## AuMgZn2 (I-4m2)
PET-OMat-S (machine-learned potential) results
frequency of the lowest Γ-point optical mode (negative values denote imaginary frequencies): 94.79 cm-1

## ordered Ba0.2Ca0.8Mg (P4/mmm)
DFT (r2SCAN) results
cell volume per atom: 33.2 Å^3/atom

## Re(0001)–VB(101) (CrB type) interface
r2SCAN+rVV10 results
interface separation energy: 4.93 J/m^2
effective work of adhesion min(W_sep, 2γ_metal): 4.93 J/m^2
contact angle (CA): 57 °
film–substrate separation: 1.58 Å

## Mn4AuGaC2 (P-6m2)
DFT (r2SCAN) results
occupation n_4p per Ga atom: 2.4
Ga 4p-band center vs. EF (occupied states): -3.97 eV
occupation n_2p per C atom: 3.4
C 2p-band center vs. EF (occupied states): -5.41 eV

## AlBP2 (Pmn21), +2.25% uniaxial strain along [100], other dimensions held
PET-OMat-S (machine-learned potential) results
ΔE vs. the undeformed cell: 4.891 meV/atom
σ (uniaxial, tension positive): 4.313 GPa

## O3ScV (R-3)
r2SCAN+U results
highest phonon frequency ω_max: 702 cm-1
highest longitudinal-optic mode frequency at the Brillouin zone centre: 679 cm-1
average phonon wavenumber: 367 cm-1
Debye temperature from the first moment of the phonon density of states: 704 K
maximum phonon gap: 0 cm-1
vibrational zero-point energy: 68.2 meV/atom

## AlAs2RbZn (Cmme)
r2SCAN+rVV10 results
formation energy per atom: -0.54 eV per atom

## AuBaIn (P-62m)
DFT (r2SCAN) results
remark: metallic, and in good metals electrons carry most of the heat
B/G ratio: 2.92
longitudinal sound velocity vL: 2.55 km s⁻¹
S-wave velocity VS: 1.24 km s⁻¹
vm: 1.39 km s⁻¹
T_Debye: 134 K
minimum lattice thermal conductivity: 0.29 W/(m K)

## CuTe2Ti (P21/m)
DFT (r2SCAN) results
total magnetic moment per atom: 0.25 μB per atom

## Pt4V (I4/m)
DFT (r2SCAN) results
average Bader volume of V: 9.1 Å³
average Bader volume of Pt: 16.3 Å³

## Al6Cu6Mg (Immm)
DFT (r2SCAN) results
avg. Bader charge (Mg): 1.63 e
avg. Bader charge (Cu): -1.23 e
avg. Bader charge (Al): 0.96 e

## Cr2O4Si (Fddd), absolute temperature 300 K
r2SCAN+U results
κ_lat: 14 W/(m K)
κL (isotopically pure): 14 W/(m K)
lattice thermal conductivity at a grain size of 100 nm: 8.6 W/(m K)
lattice contribution to the thermal diffusivity: 5.3 mm²/s
ρc_v: 2.65 MJ/(m³ K)
heat-capacity-weighted anharmonic linewidth (% of frequency): 1.4

## B2Ir3La (P6/mmm)
DFT (r2SCAN) results
electron–phonon coupling constant λ: 0.86
share of the total EPC constant due to the three lowest-frequency phonon branches: 72 %
Tc: 4.0 K
anisotropic superconducting transition temperature: 5.3 K
Tc (McMillan): 4.5 K
Allen–Dynes Tc: 4.8 K
lab value: superconducting temperature = 1.65 K

## BiF5Tl2 (Immm)
DFT (r2SCAN) results
energy above the convex hull: 50 meV/atom
atomisation energy per atom: 3.57 eV per atom
density: 7.00 g/cc
spin-orbit-corrected formation energy per atom: -2.095 eV per atom

## Ba2MnO4 (I4/mmm), absolute temperature 600 K
r2SCAN+U results
median mean free path (MFP) of heat-conducting phonons: 8.3 nm
v_median of heat-carrying phonons: 2.8 km s⁻¹
median phonon lifetime (heat-carrying modes): 2.5 ps

## AgPdSr4 (C2/c)
DFT (r2SCAN) results
remark: elastically unstable
single-crystal elastic constant C46: 3.9 GPa

## Br2LaS2Sb (P21/c), antimony antisite on the lanthanum site, Wyckoff 4e, fractional coordinates (0.38, 0.62, 0.26), defect formation energy minimized over allowed chemical potentials
r2SCAN+rVV10 with HSE06 band edges results
remark: further charges may be stable
defect formation energy with EF halfway between the VBM and CBM: 0.59 eV

## CaSe8Sr3Y3 (R-3m)
r2SCAN+rVV10 results
reflectivity (450 nm): 19 %
reflectivity (550 nm): 16 %
reflectivity (633 nm): 14 %
reflectivity (650 nm): 13 %

## BaNiO5Y2 (Immm)
r2SCAN+U results
total magnetic moment per atom: 0.00 μB per atom

## La2O2S3Sr2 (C2/m)
DFT (r2SCAN) results
frequency of the lowest Γ-point optical mode (negative values denote imaginary frequencies): 76.67 cm-1
average high-frequency dielectric constant: 4.309
n_avg (long-wavelength limit, mean over directions): 2.076

## Au13Ge2 (P-1)
DFT (r2SCAN) results
resistivity × MFP, worst axis: 23.0 ×10⁻¹⁶ Ω m²

## P3W2 (P-6m2)
PET-MAD-S 1.6 (machine-learned potential) results
single-crystal elastic constant C44: 113.1 GPa
Poisson's ratio (Hill): 0.256
polycrystalline P-wave velocity: 5.852 km s⁻¹
transverse wave speed cT in a polycrystalline solid: 3.353 km s⁻¹
ΘD (elastic): 444.1 K

## C2N2O2Sn (P-1)
hybrid DFT (HSE06) results
calculated energy gap: 4.11 eV

## Li3SbSe4 (I-42m)
DFT (r2SCAN) results
frequency of the lowest Γ-point optical mode (negative values denote imaginary frequencies): 58.87 cm-1

## Nb5Mn3 (P4/mmm)
DFT-PBEsol results
density: 8.799 g/cc
mean nearest-neighbour distance: 2.633 Å
cell length a: 3.066 Å
unit-cell edge length c: 12.63 Å
Nb-site bond distance averaged over the first neighbor shell: 2.806 Å

## MgO8S2Sr (R-3), substitutional nitrogen impurity at the oxygen site (3-fold site), 1/24 substitution
SevenNet-0+D3(BJ) (machine-learned potential) results
substitution energy: 4.64 eV

## Co3SiY2 (R-3m)
r2SCAN with spin–orbit coupling results
μ₀M_spin: 0.34 T

## Ruddlesden–Popper Cs2SnI2Cl2 (I4/mmm)
r2SCAN+rVV10 results
iodine electric field gradient (Vzz): 18.4 ×10²¹ V/m²
I quadrupolar asymmetry parameter ηQ: 0.00
modulus of the iodine nuclear quadrupole coupling e²Qq/h: 306 MHz
highest nuclear quadrupole resonance frequency of iodine: 91.8 MHz
chlorine electric field gradient (Vzz): 10.0 ×10²¹ V/m²
Cl quadrupolar asymmetry parameter ηQ: 0.18

## B2Cu2SSe3 (C2)
optPBE-vdW results
incompressibility: 89 GPa

## wurtzite AlN (P63mc), S on N's site next to Sc on Al's site
DFT (r2SCAN) results
remark: at or just beyond a band edge in HSE06
(0/1-) defect level above the top of the valence band: 5.06 eV

## NaLi5Zn3Se3S3 (P31m)
DFT (r2SCAN) results
density: 3.50 g/cc
decomposition energy (negative if stable): 18 meV/atom
atomisation energy per atom: 3.21 eV per atom

## K2PbSb2Sn (P3m1)
r2SCAN+rVV10 shifted to the HSE06 gap results
refractive index n (λ → ∞): 4.66
high-frequency dielectric constant ε∞: 21.7
n(589 nm): 3.96
long-wavelength Δn: 0.146
birefringence value (Δn) at λ = 589 nm: 0.614
direct absorption edge (α = 1 μm⁻¹): 0.79 eV